Calculated properties

With r2SCAN, we obtain for Y2FePtC (P4/mmm) an atomic volume of 18 Å³/atom.
With r2SCAN, we obtain for rhombohedral Cs1 F8 K3 Rb4 (#166) an atomic volume of 22 Å³/atom.
Calculations on TaWB3 (Cmcm) with r2SCAN yield an atomic volume of 10 Å³/atom.
With SOGGA, we obtain for monoclinic Ac1 K2 La1 S4 (#10) an atomic volume of 29 Å³/atom.
Calculations on tetragonal Mo1 Se2 (#136) with HSE06 yield an atomic volume of 21 Å³/atom.
With HSE06, we obtain for rhombohedral Al3 La1 Pt4 (#166) (under biaxial strain of +1.5% in the (11-20) plane) an atomic volume of 18 Å³/atom.
Calculations on monoclinic Nb1 Pd1 S3 (#12) with r2SCAN+rVV10 yield an atomic volume of 20 Å³/atom.
With PBEsol, we obtain for tetragonal Ba1 Se3 Ti1 (#99) an atomic volume of 25 Å³/atom.
With PBEsol, we obtain for rhombohedral Br6 Pd1 Sr1 (#166) an atomic volume of 32 Å³/atom.
With r2SCAN, we obtain for Sc2IO6 (P42/mnm) an atomic volume of 12 Å³/atom.
With WC, we obtain for hexagonal Ga1 Pd1 Zr1 (#187) an atomic volume of 17 Å³/atom.
Calculations on triclinic C13H21NaO4 (#1) with r2SCAN+rVV10 yield an atomic volume of 9 Å³/atom.
In the lab, Cu1 Ni2 Sn1 (Fm-3m) shows a volume of 13.05 Å³/atom (diffraction). Calculations on tetragonal Cu1 Ni2 Sn1 (#123) with HSE06 yield an atomic volume of 13 Å³/atom.
Calculations on monoclinic Br6 Na1 Tl5 (#12) with r2SCAN+rVV10 yield an atomic volume of 34 Å³/atom.
As measured, ThN (Fm-3m) has a volume of 17.01 Å³/atom (diffraction). With r2SCAN, we obtain for rock-salt ThN (#225) an atomic volume of 17 Å³/atom.
Calculations on monoclinic Ca1 Cd2 Cs2 Se4 (#12) (under biaxial strain of -3% in the (010) plane) with PBEsol yield an atomic volume of 30 Å³/atom.